Scandium has a first ionization energy of 633 kJ/mol.

Titanium has a first ionization energy of 659 kJ/mol.